- monoclinic RuLaH5 [P21/m, No. 11]: r2SCAN meta-GGA Drude plasma energy ħΩ_p 1.47 eV, rms band velocity at the Fermi level 2.06 ×10⁵ m/s, ρ_0λ product 54.9 ×10⁻¹⁶ Ω m², lowest plasma frequency ω_p 0.90 eV, ħω_p (max) 1.92 eV, product of resistivity and electron mean free path along the most favourable axis 34.5 ×10⁻¹⁶ Ω m²
- rhombohedral In4CdAs4Se [R3m, No. 160], Cd antisite on the In site (Cd(In)), site at 0 0 0.6, multiplicity 3, Wyckoff letter a: HSE06 hybrid DFT ε(-/0) − E_v 0.04 eV, E_c − ε(-/0) 0.39 eV
- orthorhombic In3Sb [Pmmm, No. 47]: r2SCAN+rVV10 (remark: metallic, and in good metals electrons carry most of the heat) Pugh's ratio B/G 4.34, v_l 2.77 km s⁻¹, transverse sound velocity 1.16 km s⁻¹, mean sound speed 1.31 km s⁻¹, Θ_D 131 K, glass limit of κ_lat 0.32 W/m·K
- a-Si17.4B14Ca6.4O62.2: r2SCAN+rVV10 (remark: a learned potential made the glass) density (d) 2.369 g cm⁻³, Young's modulus E 56.156 GPa, average cation coordination 4.062, mean bond length 1.756 Å, formation energy -2.877 eV/atom
- rhombohedral Ag4Sb3Se8 [R-3m, No. 166]: r2SCAN+rVV10 atomic volume 25.1 Å3/atom
- hexagonal AlAgLa [P-62m, No. 189]: r2SCAN meta-GGA interband imaginary permittivity ε″ at 3 eV 11, interband imaginary permittivity ε″ at 5 eV 6.7
- orthorhombic Al2Ga3Sc3 [Cmcm, No. 63]: r2SCAN meta-GGA interband imaginary permittivity ε″ at 0.5 eV 78, interband imaginary permittivity ε″ at 0.75 eV 49, interband imaginary permittivity ε″ at 1 eV 34, interband imaginary permittivity ε″ at 1.25 eV 28, interband imaginary permittivity ε″ at 1.5 eV 22, interband imaginary permittivity ε″ at 2 eV 19
- ilmenite-type MgGeO3 [R-3, No. 148], temperature: 300: Boltzmann equation in r2SCAN κ_l,avg (300 K, phonon BTE, r2SCAN) 16.94 W/m·K, smallest principal value of the lattice thermal conductivity tensor at room temperature calculated with the r²SCAN functional 14.6 W/m·K, κ_ph anisotropy ratio (max/min, 300 K, r2SCAN-BTE) 1.24, average phonon broadening relative to mode frequency at room temperature from the BTE with the r2SCAN functional 1.16 %, off-diagonal share of the lattice thermal conductivity at room temperature from r2SCAN Boltzmann transport 2.15 %
- pyrite-type FeSe2: r2SCAN+rVV10 ΔE_f -0.32 eV/atom; vs lab value: FeSe2 (Pnnm): formation enthalpy -108.7 kJ/mol (powder, 298.15 K, assessed thermochemical data)
- La2CoFeO6 [R-3]: r2SCAN+U atomic volume 11.6 Å3/atom
- monoclinic SiTe2 [P21/c, No. 14]: r2SCAN+rVV10 first-neighbor distance r(Si–Te) 2.51 Å
- trigonal Sn2S3Se [P3m1, No. 156], (0001) in-plane biaxial strain of +3%: r2SCAN+rVV10 harmonic mean of the directional hole effective masses 0.460 m0
- rhombohedral Cu3Co5 [R-3m, No. 166]: EAM (force field) lowest Γ-point phonon frequency excluding acoustic modes (imaginary reported as negative) 122.7 cm^-1
- ZnO (0001)/Pd3B interface: r2SCAN with HSE06 band edges (remark: this method failed its lab check) n-type Schottky barrier height 0.11 eV, p-type Schottky barrier height 2.39 eV
- orthorhombic K2Fe2O9As2 [Pnma, No. 62]: r2SCAN+U shifted to the HSE06 gap direct-transition absorption onset at α = 1 × 10⁴ cm⁻¹ 3.37 eV, theoretical absorption onset relative to the band gap 0.44 eV, direct-transition absorption onset at α = 10 × 10⁴ cm⁻¹ 4.26 eV, direct absorption coefficient at 589 nm 0.00 per μm, ideal solar conversion efficiency of a 0.5 micron thick PV cell without phonon-assisted absorption 1.6 %
- KCrO2 [R-3m]: HSE06 hybrid DFT theoretical minimum direct energy gap 4.58 eV
- P63/mmc InSe(0001) on Fm-3m MgO(100): r2SCAN+rVV10 work of separation 0.291 J m-2, shortest distance across the interface 3.19 Å, interface dipole Δ 0.292 eV
- Ba2CaBi2 [Cmc21], interstitial Bi: r2SCAN+rVV10 with HSE06 band edges ε(+/2+) − E_v 0.07 eV, E_c − ε(+/2+) 1.29 eV, ε(0/+) − E_v 0.67 eV, E_c − ε(0/+) 0.70 eV, ε(-/0) − E_v 0.67 eV, E_c − ε(-/0) 0.69 eV
- amorphous Zn39Sn31Mg30 oxide: r2SCAN meta-GGA (remark: a learned potential made the glass) static dielectric constant 13.190
- Y3ZnGa3Ge2 [P-62m]: r2SCAN meta-GGA ⟨V_Bader⟩(Y) 16.2 Å^3, ⟨V_Bader⟩(Zn) 17.1 Å^3, ⟨V_Bader⟩(Ga) 20.5 Å^3, ⟨V_Bader⟩(Ge) 26.3 Å^3
- orthorhombic TiRb2P2 [Ibam, No. 72], temperature: 300 K: r2SCAN+rVV10 median velocity of phonons carrying heat along the best-conducting direction 3.3 km s⁻¹, median relaxation time τ of the heat carriers in the direction of maximum thermal conductivity 2.2 ps
- tetragonal TiSi4C5 [I-4, No. 82], (001) in-plane biaxial strain of +2.4%: DFT (PBEsol) strain energy 11.83 meV per atom, average in-plane normal stress (+ tensile, − compressive) 7.099 GPa
- CsCl-type AlRu, (110) in-plane biaxial strain of +0.75%: HSE06 hybrid DFT lowest Γ-point phonon frequency excluding acoustic modes (imaginary reported as negative) 301.5 cm^-1
- Pd(BF4)2 [C2/m]: r2SCAN+rVV10 11 component of the elastic stiffness tensor in Voigt notation 47.1 GPa, 12 component of the elastic stiffness tensor in Voigt notation 13.5 GPa, 13 component of the elastic stiffness tensor in Voigt notation 27.5 GPa, 22 component of the elastic stiffness tensor in Voigt notation 22.9 GPa, 23 component of the elastic stiffness tensor in Voigt notation 26.7 GPa, 33 component of the elastic stiffness tensor in Voigt notation 87.5 GPa
- MnP-type ZrTe (001), Te termination above Zr: r2SCAN meta-GGA γ_surf 1.09 J m-2
- rhombohedral Al3B2P3As2 [R3m, No. 160], (0001) in-plane biaxial strain of -1.5%: r2SCAN meta-GGA lowest Γ-point phonon frequency excluding acoustic modes (imaginary reported as negative) 68.49 cm^-1
- Fm-3m Xe (100)/I-43m Ca4Al6O13 (100) junction: r2SCAN+rVV10 with HSE06 band edges valence-band offset (Xe minus Ca4Al6O13) -1.92 eV, conduction-band offset (Xe minus Ca4Al6O13) -0.546 eV
- rhombohedral MnCdCl6 [R-3m, No. 166]: r2SCAN+U+rVV10 shifted to the HSE06 gap long-wavelength refractive index 1.84, electronic part of the relative permittivity (ε_el) 3.38, refractive index at a wavelength of 589 nm 2.10, birefringence in the long-wavelength limit 0.033, birefringence at a wavelength of 589 nm 0.060, direct-transition absorption onset at α = 1 × 10⁴ cm⁻¹ 2.31 eV
- SrSn2As2 [R-3m]: r2SCAN+rVV10 average on-site IFC (Sr) 70 N/m, average on-site IFC (Sn) 78 N/m, average on-site IFC (As) 97 N/m
- Hf2Se3S3 [Pm]: r2SCAN + spin-orbit coupling (remark: The undoped crystal's own electrons and holes change the coefficient by 10 μV/K or more up to 10¹⁸ per cm³ at 600 K and up to 10¹⁹ at 900 K, and the second set's often at heavier doping and lower temperature too. Those values hang on the gap, and on giving electrons and holes the same relaxation time. r2SCAN usually makes a gap too narrow. HSE06 gives these bands a gap of 1.21 eV) Seebeck coefficient S of the undoped material in its most conductive direction at 600 K -696 uV/K, Seebeck coefficient S of the undoped material in its most conductive direction at 900 K -527 uV/K, undoped Seebeck coefficient along the second-best conducting direction at 600 K 640 uV/K, undoped Seebeck coefficient along the second-best conducting direction at 900 K 405 uV/K, thermoelectric power of the undoped crystal along its least conducting principal axis at 600 K 90 uV/K, thermoelectric power of the undoped crystal along its least conducting principal axis at 900 K 101 uV/K
- TaWN [P4/nmm]: r2SCAN meta-GGA lowest E_f (antisite pair) 1.83 eV
- FeCoIr4 [Cmc21]: r2SCAN meta-GGA per-atom electron population of the occupied Fe(3d) states 6.5, normalized first moment of the occupied Fe 3d projected density of states about E_F -3.46 eV, per-atom electron population of the occupied Co(3d) states 7.7, normalized first moment of the occupied Co 3d projected density of states about E_F -2.56 eV, per-atom electron population of the occupied Ir(5d) states 7.9, normalized first moment of the occupied Ir 5d projected density of states about E_F -3.77 eV